Simulation summary

We ran PBE on BGO (Bi₄Ge₃O₁₂) (I4̄3d, no. 220) and found that its average volume per atom is 16.1 Å^3/atom. Experimentally, it has a volume of 15.22 Å³/atom (diffraction).
When intermetallic La₃Rh₂ (P3̄m1, no. 164) is calculated with r2SCAN, the average volume per atom is 29.2 Å^3/atom.
We ran PET-MAD-S 1.6+D3(BJ) (machine-learned potential) on AuInS₂ (gold indium sulfide) (R3̄m, no. 166) and found that its average volume per atom is 23.4 Å^3/atom.
We ran r²SCAN+U on C₄Fe₃NaO₁₂ (R32, no. 155) and found that its average volume per atom is 10.3 Å^3/atom.